Computed values

At the r2SCAN+rVV10 level, delafossite PtCoO2(0001) on top of tetragonal InGaSb2(100) [zincblende (110)] (remark: this method failed a lab check: work of separation) shows an ideal work of separation (W_sep) of 3.61 J/m^2.
At the r2SCAN+rVV10 level, C23H18Ag2N12 (P1) shows an average atomic basin volume of silver from Bader analysis of 20.7 Å³, an average atomic basin volume of carbon from Bader analysis of 9.8 Å³, an average atomic basin volume of nitrogen from Bader analysis of 17.3 Å³ and an average atomic basin volume of hydrogen from Bader analysis of 6.5 Å³.
According to HSE12, Co2Ru4Ni6Cu3 (C2/m) (-0.75% uniaxial strain along [010]) has a calculated band gap of 0.00 eV.
According to r²SCAN, defect chalcopyrite CoGa2S4 has an atomic volume of 20.7 Å^3/atom.
At the r²SCAN level, Ca4IrZn3 (Pmm2) shows an intensity reflection coefficient at 450 nm of 53 %, an intensity reflection coefficient at 550 nm of 57 %, an intensity reflection coefficient at 633 nm of 59 % and an intensity reflection coefficient at 650 nm of 59 %.
According to r²SCAN, CuAl6Si2 (P-62m) has a Drude plasma frequency of 6.69 eV, a r.m.s. Fermi speed of 8.96 ×10⁵ m/s, a ρ0 × λ of 10.7 ×10⁻¹⁶ Ω m², a minimum plasma frequency of 6.06 eV, a largest principal value of ωp of 7.80 eV and a ρλ product along the best axis of 8.44 ×10⁻¹⁶ Ω m².
According to r2SCAN+rVV10, Ac2CdCl8 (C2/m) has a heat of formation of -2.47 eV/atom.
At the HSE level, LiPdF3 (Immm) shows a calculated Eg^dir of 2.27 eV and a calculated band-gap energy (incl. SOC) of 1.98 eV.
According to r²SCAN, YGaSn2 (P4/mmm) has a total DOS at the Fermi energy calculated with SOC of 0.35 per eV per atom.
At the vdW-DF2 level, θ-CuAl2 (I4/mcm) shows a lattice parameter along the a axis of 6.194 Å and a c-axis length of 4.952 Å. When it is measured, a = 6.067, c = 4.877 Å (theta, tetragonal, diffraction).
At the r²SCAN level, Y2Cu3Ga (Imm2) shows a heat of formation of -0.34 eV/atom.
At the r2SCAN+rVV10 level, AgZnInTe3 (Cm) (temp. 300 K) shows a median free path of the heat carriers of 61 nm, a median speed of heat-carrying phonons of 1.6 km/s and a median lifetime of heat-carrying phonons of 33 ps.